Simulation summary

compound  symmetry  case  experiment  functional  remark  result
tetragonal hafnium oxide  -  (100) face, 10.8 Å film  bulk HfO2 (monoclinic, P21/c): band gap = 6.0 eV (approximate)  HSE06@PBE  -  computed band-gap energy 5.49 eV
FeCoPtNi  Pmmm  +1.8% shear strain between [001] and [010]  -  revPBE  -  computed band-gap energy 0.00 eV
MgFe2CrO6  Ima2  -  -  r²SCAN  -  volume 10.7 Å³/atom
ScSn3F9  R-3  -  -  r2SCAN+rVV10  -  theoretical density 4.35 g cm⁻³; formation energy with respect to competing phases 13 meV per atom; cohesion energy 4.73 eV per atom
ZrTi5  P-6m2  Zr-site Ta (Ta_Zr), 1 in 4  -  GGA-PBEsol  -  energy of substitution 0.27 eV
CaAu  Cmcm  -  -  r2SCAN+rVV10  -  width of the photon-energy interval showing hyperbolic behaviour 0.00 eV; chroma C* 15; CIE L* 74; a* value 13; b* (yellowness/blueness) 7; minimum plasma energy over polarizations 4.12 eV
TiSnS2Se2  Pm  isolated sheet, 1 layer  -  PBE+D3(BJ)  -  cleavage energy Ecl 0.37 J/m2
Ca4MgSi2N6  Fddd  -  -  r²SCAN  -  volume 13.5 Å³/atom
ScTi3O6  R3  double counting: following, kelvin: 600  -  PBEsol+DMFT at 600 K, paramagnetic  -  band gap of the paramagnetic state from DMFT 0.0 eV; ratio of the DMFT effective mass to the band mass 1.8; Sommerfeld coefficient γ per formula unit from DMFT 21.1 mJ/(mol K²); largest PM-state long-lived site magnetic moment along one axis calculated with DMFT 0.6 μ_B; largest unscreened (instantaneous) local moment along one axis within DMFT 1.41 μ_B
L12 YPt3  Pm-3m  -  -  PBE+SOC  -  N(E) within ~0.2 eV of EF 0.717 states/eV per atom
Rb3Au7  Cmmm  wavelength: 633, thickness: 10  -  GGA-PBEsol  -  difference in reflectivity between polarization directions at a wavelength of 633 nm 18 points
full-Heusler Ru2VSi  -  -  -  r²SCAN  -  ΔHf -0.64 eV per atom
alpha-tin  Fd-3m  +4.5% biaxial strain in the (001) plane  -  GGA-PBE  -  N(E) within ~0.2 eV of EF 0.143 states/eV per atom; E_strained − E_unstrained 22.49 meV per atom; average in-plane stress (tensile positive) 2.054 GPa
Zr3Ir  I-42m  -  -  r2SCAN+rVV10  the magnetic order is undecided  maximum local magnetic moment 0.12 μ_B; saturation magnetization 0.03 T; abs((N_↑ − N_↓)/(N_↑ + N_↓)) at EF 9 %; energy change from FM to the most stable non-FM ordering 4 meV per magnetic atom
boron nitride  P63/mmc  -  volume = 9.04 Å³/atom (diffraction)  HSE  -  volume 10.8 Å³/atom
CuAuSn2  P-3m1  -  -  r²SCAN  -  shear modulus of elasticity 33 GPa; Young's modulus E 88 GPa
sodium diselenide  P63/mmc  -  -  r²SCAN  -  computed band-gap energy 0.85 eV
LiRaPt2Al2  P-3m1  (0001) face, another cut  -  r2SCAN+rVV10  -  surface energy per unit area 1.05 J/m2
orthorhombic Y(CO3)(OH)  -  -  -  r²SCAN  -  net spin moment 0.00 μB/atom
sodium azide  I4/mcm  -  NaN3 (R-3m): static permittivity = 6.4  GGA-PBEsol  -  εs 7.8
TlInPb2  P4/mmm  -  -  anisotropic Eliashberg theory in PBEsol  -  anisotropic Eliashberg Tc 4.0 K
K2Ag2SiS4  Fddd  -  -  HSE  -  computed direct gap Eg^dir 3.39 eV
KAgNi2F6  P4/mmm  -  -  r2SCAN linear response, Monte Carlo  -  antiferromagnetic ordering temperature T_N from linear-response exchange parameters 300 K
Zr2SnH4  I4/mcm  -  -  r²SCAN  -  net spin moment 0.00 μB/atom